We ran r2SCAN+D3(BJ) on a P_S center (site 2 of 2) in Sn4TiS2Se8 (space group P3m1, no. 156) (1 of 6 replaced) and found that its a-axis lattice constant is 3.755 angstrom, its c lattice constant is 30.11 angstrom, its average distance from the dopant site to its 3 nearest neighbors is 2.593 angstrom and its relative variation of the volume per atom is -1.180 %.

When Ru3NbTaTi (space group P4mm, no. 99) is calculated with r2SCAN, the a-axis lattice constant is 3.067 angstrom, the c lattice constant is 9.793 angstrom, the theoretical density is 11.27 g cm⁻³, the avg. NN distance r_NN is 2.668 angstrom and the minimum atomic pair distance r_min is 2.599 angstrom.

When AlLa (space group Cmcm, no. 63) is calculated with MS2, the a-axis lattice constant is 9.411 angstrom, the b-axis lattice constant is 7.714 angstrom and the c lattice constant is 5.719 angstrom.

We ran r2SCAN on NbBiO4 (space group Cmc21, no. 36) and found that its a-axis lattice constant is 3.916 angstrom, its b-axis lattice constant is 15.09 angstrom, its c lattice constant is 5.635 angstrom, its theoretical density is 7.297 g cm⁻³ and its avg. NN distance r_NN is 2.013 angstrom. When NbBiO4 (phase not stated) is measured, the density is 7.297 g/cm³ (from XRD lattice parameters).

When rhombohedral CsGeI3 is calculated with HSE06, the a-axis lattice constant is 8.460 angstrom and the c lattice constant is 10.889 angstrom. Measurements on CsGeI3 (R3m) find a = 8.358, c = 10.61 Å (293 K, diffraction).

We ran r2SCAN+D3 on melilite-type MgSr2Si2O7 and found that its a-axis lattice constant is 7.984 angstrom and its c lattice constant is 5.141 angstrom. In the lab, it shows a = 8.01, c = 5.164 Å (powder X-ray diffraction).

We ran r2SCAN on Mg3BN3 (space group P4/mmm, no. 123) and found that its a-axis lattice constant is 3.077 angstrom, its c lattice constant is 7.846 angstrom, its theoretical density is 2.810 g cm⁻³, its avg. NN distance r_NN is 1.749 angstrom, its shortest Mg–X distance (X in the first shell) is 2.016 angstrom and its maximum distance from Mg to its first-shell neighbors is 2.248 angstrom. Experiment gives Mg3BN3 (tetragonal, high-pressure phase) a density of 2.75 g/cm³.

When Ga7P2As4Sb (space group Cm, no. 8) is calculated with PBEsol, the a-axis lattice constant is 6.936 angstrom, the b-axis lattice constant is 4.004 angstrom and the c lattice constant is 23.02 angstrom.